Simulation summary

PET-OMat-S (machine-learned potential) run on TaPd6In (P4/mmm) finished: E_f = -0.5 eV atom⁻¹
r2SCAN run on Ag6(AsF6)F6 (R-3) finished: E_f = -1.5 eV atom⁻¹
r2SCAN+rVV10 run on Sc2TaAs2N (P63/mmc) finished: E_f = -1.3 eV atom⁻¹
r2SCAN run on Sc3Cu4Zn2 (C2/m) finished: E_f = -0.3 eV atom⁻¹
BLYP run on Cs2RbInF6 (Fm-3m) finished: E_f = -3.0 eV atom⁻¹
LDA run on YTiCl6 (Fm-3m) finished: E_f = -2.1 eV atom⁻¹
r2SCAN run on In4Ga3Sn2 (C2/c) finished: E_f = 0.1 eV atom⁻¹
r2SCAN run on Ni3Si0.25Ga0.75 (Pm-3m), randomly substituted solid solution finished: E_f = -0.3 eV atom⁻¹
r2SCAN run on La2YCu3O6 (C2/m) finished: E_f = -2.5 eV atom⁻¹
r2SCAN run on NaBa4Pu3O12 (C2/m) finished: E_f = -3.1 eV atom⁻¹
r2SCAN run on Cd3ZnS3Se (Pm) finished: E_f = -0.8 eV atom⁻¹
r2SCAN run on Nb2Mn3Co (P63/mmc) finished: E_f = -0.1 eV atom⁻¹
r2SCAN run on MnUO4 (Pbcn) finished: E_f = -2.9 eV atom⁻¹
r2SCAN run on chalcopyrite MgSiAs2 (I-42d) finished: E_f = -0.4 eV atom⁻¹
r2SCAN0 run on rhombohedral NdAlO3 finished: E_f = -3.7 eV atom⁻¹; vs measured: formation enthalpy = -1794.1 kJ/mol (perovskite, 298 K)
r2SCAN+rVV10 run on Sr6HfSe8 (Fm-3m) finished: E_f = -2.2 eV atom⁻¹
r2SCAN+rVV10 run on Ag2In2SeS3 (C2) finished: E_f = -0.5 eV atom⁻¹
r2SCAN+U run on RbLiPuCl5 (C2/c) finished: E_f = -2.3 eV atom⁻¹
r2SCAN run on Rb2MnI5Br (I4mm) finished: E_f = -1.2 eV atom⁻¹
r2SCAN+rVV10 run on CuFe2P2N5 (Cmc21) finished: E_f = -0.3 eV atom⁻¹
PET-OMATPES (a learned potential that was trained on r2SCAN), at its own relaxed structure and not DFT's run on scheelite-type PbWO4 finished: E_f = -2.0 eV atom⁻¹; vs measured: formation enthalpy = -1121 kJ/mol (298 K)
SCAN run on tetradymite (Bi2STe2) (remark: doubtful: it includes the strain energy of another functional's geometry) finished: E_f = -0.2 eV atom⁻¹
LDA run on IrSnTe4 (P2/m) (remark: doubtful: it includes the strain energy of another functional's geometry) finished: E_f = -0.2 eV atom⁻¹
r2SCAN+rVV10 run on K3PrEr2Se6 (C2/m) finished: E_f = -2.0 eV atom⁻¹
r2SCAN run on NiTi7(CO3)16 (P-1) finished: E_f = -1.9 eV atom⁻¹
r2SCAN+rVV10 run on Cd7SiAs6 (P213) finished: E_f = -0.1 eV atom⁻¹
r2SCAN run on tetragonal KNbO3 finished: E_f = -2.8 eV atom⁻¹; vs measured: KNbO3 (orthorhombic perovskite, Amm2): formation enthalpy = -1336 kJ/mol (powder, 298 K, oxide melt solution calorimetry with thermochemical cycle)
r2SCAN run on EuAlSn (P63/mmc) finished: E_f = -0.6 eV atom⁻¹
r2SCAN+rVV10 run on PmInSnBr6 (P-31c) finished: E_f = -1.4 eV atom⁻¹
r2SCAN run on Cu2WO4 (R-3) finished: E_f = -1.4 eV atom⁻¹
r2SCAN+rVV10 run on CrN2Se2 (C2/m) finished: E_f = -0.4 eV atom⁻¹
r2SCAN+U run on Ce2W3O12 (C2/c) finished: E_f = -2.8 eV atom⁻¹; vs measured: formation enthalpy = -4694 kJ/mol